According to r²SCAN+U+rVV10, FeThCl6 (C2/c) has a field gradient Vzz (Fe) of 20.0 ×10²¹ V/m², a field gradient's asymmetry (Fe) of 0.12, a field gradient Vzz (Th) of 15.2 ×10²¹ V/m², a field gradient's asymmetry (Th) of 0.11, a quadrupole coupling size (Th) of 1146 MHz and a highest NQR line (Th) of 343 MHz.

According to r²SCAN, Ag2MgHgCl6 (#146) has a distance to the next valence band of 0.00 eV.

Experiment gives unstrained Mg2Si (Fm-3m) a volume of 21.34 Å³/atom (diffraction). According to GGA-PBEsol, antifluorite Mg2Si (uniaxially strained by -1.2% along [001]) has a volume of 21 Å³ per atom.

At the r²SCAN+U level, quadruple perovskite LuCu3Fe4O12 shows an energy above hull of 43 meV/atom and a density of 6.53 g/cm³.

According to r²SCAN, TaRu3Al2 (#123) has a reflectance (450 nm) of 49 %, a reflectance (550 nm) of 49 %, a reflectance (633 nm) of 47 % and a reflectance (650 nm) of 47 %.

According to r²SCAN, HfZrTiNi2Pd2As4 (#6) has a field gradient Vzz (Hf) of -6.73 ×10²¹ V/m², a field gradient's asymmetry (Hf) of 0.45, a quadrupole coupling size (Hf) of 549 MHz, a highest NQR line (Hf) of 115 MHz, a field gradient Vzz (Zr) of -4.19 ×10²¹ V/m² and a field gradient's asymmetry (Zr) of 0.23.

At the r²SCAN+rVV10 level, Eu3InP3 (#62) shows an elastic constant (C11) of 71.0 GPa, an elastic constant (C12) of 39.5 GPa, an elastic constant (C13) of 34.2 GPa, an elastic constant (C22) of 104 GPa, an elastic constant (C23) of 34.1 GPa and an elastic constant (C33) of 66.8 GPa.

According to r²SCAN+rVV10 with HSE06 band edges, P63/mcm Ti5Si3(0001) on P-3m1 Ge2Sb2Te5(0001) (remark: this method failed a lab check: a barrier's change between two metals on one substrate) has an electron barrier of 0.0367 eV and a hole barrier of 0.296 eV.